| Formula | Symmetry | System | Functional | Absolute entropy at 298.15 K [J/(mol K)] | experiment |
|---|---|---|---|---|---|
| NiAs-type MgSe | - | - | PET-OMAD-S (machine-learned potential) | 65.44 | MgSe (phase not stated): standard entropy 62.8 J/(mol K) (298 K) |
| C11b FeAl$_{2}$ | - | - | DFT (PBEsol) | 60.36 | - |
| trigonal Hf$_{2}$N$_{2}$S | P$\bar{3}$m1, trigonal | - | DFT (r2SCAN) | 108.35 | - |
| rhombohedral Al$_{2}$O$_{3}$ | R$\bar{3}$, rhombohedral | - | DFT (PBEsol) | 54.25 | Al2O3 (corundum, R-3c): standard entropy 12.18 cal/(mol K) (298 K) |
| W3Mo | P4/mmm | - | DFT (PBEsol) | 126.56 | - |
| trigonal ordered AlAs$_{0.25}$Sb$_{0.75}$ | P3m1, trigonal | - | DFT (PBEsol) | 64.86 | - |
| trigonal Sc$_{2}$O$_{2}$Se | P$\bar{3}$m1, trigonal | - | DFT (r2SCAN) | 104.10 | - |
| t-ZrO$_{2}$ | - | at a pressure of 20 GPa | PET-OMAD-S (machine-learned potential) | 46.32 | ZrO2 (baddeleyite, P21/c) at ambient pressure: standard entropy 50.4 J/(mol K) |
| hexagonal close-packed Ir | - | - | DFT (PBEsol) | 36.88 | Ir (Fm-3m): standard entropy 35.5 J/(mol K) (298.15 K, evaluated compilation) |
| trigonal Hf$_{2}$CN$_{4}$ | P$\bar{3}$m1, trigonal | - | DFT (r2SCAN) | 129.50 | - |
| tetragonal ZrAlC$_{2}$ | P4/mmm, tetragonal | - | DFT (r2SCAN) | 80.28 | - |
| hexagonal ordered Sn$_{0.25}$Si$_{0.75}$ | P$\bar{6}$m2, hexagonal | - | DFT (r2SCAN) | 24.61 | - |
| AuInS2 | R-3m | - | DFT (PBEsol) | 147.04 | - |
| trigonal Sr$_{3}$SeTe$_{2}$ | P$\bar{3}$m1, trigonal | - | PET-OMAD-S (machine-learned potential) | 267.00 | - |
| C40 CrSi2 | P6222 | - | DFT (PBEsol) | 52.14 | standard entropy 58.6 J/(mol K) (298 K) |
| tetragonal Mg$_{3}$BN$_{3}$ | P4/mmm, tetragonal | at a pressure of 10 GPa | DFT (r2SCAN) | 92.33 | - |
| trigonal BaAg$_{2}$S$_{2}$ | P$\bar{3}$m1, trigonal | - | DFT (r2SCAN) | 215.15 | - |
| PtAl4 | I4/mmm | - | DFT (r2SCAN) | 142.30 | - |
| hexagonal close-packed Pd | - | - | DFT (LDA) | 36.63 | Pd (Fm-3m): standard entropy 37.8 J/(mol K) (298 K) |
| rutile MgF2 | P42/mnm | - | DFT (r2SCAN) | 54.90 | standard entropy 13.68 cal/(mol K) (single crystal, 298.15 K, adiabatic calorimetry) |
| α-NiS | - | - | DFT (PBEsol) | 62.20 | NiS (α): standard entropy 53 J/(mol K) |
| rhombohedral TlInS$_{2}$ | R3m, rhombohedral | - | DFT (PBEsol) | 161.72 | - |
| rhombohedral IrCo$_{3}$Si$_{4}$ | R3, rhombohedral | - | DFT (r2SCAN) | 179.76 | - |
| rhombohedral MgHfN$_{2}$ | R$\bar{3}$m, rhombohedral | - | DFT (PBEsol) | 70.56 | - |
| VCr2 | I4/mmm | - | DFT (PBEsol) | 65.76 | - |
| hexagonal VSe | P$\bar{6}$m2, hexagonal | - | DFT (r2SCAN) | 53.78 | - |
| β-cristobalite SiO$_{2}$ | I$\bar{4}$2d, tetragonal | - | DFT (r2SCAN) | 40.62 | SiO2 (phase not stated): standard entropy 41.5 J/(mol K) (298 K) |
| GaAlSb2 | R3m | - | PET-OMAD-S (machine-learned potential) | 147.48 | - |
| tetragonal ZrSnTe | P4/nmm, tetragonal | - | DFT (PBEsol) | 111.93 | - |
| α-B | R-3m | at 2.5 GPa | DFT (PBEsol) | 5.181 | B (phase not stated) at ambient pressure: standard entropy 5.86 J/(mol K) (298 K, crystalline) |
| Ca2NF | R-3m | - | DFT (r2SCAN) | 93.60 | - |
| MgRh2Al | P4/mmm | - | PET-OMAD-S (machine-learned potential) | 105.28 | - |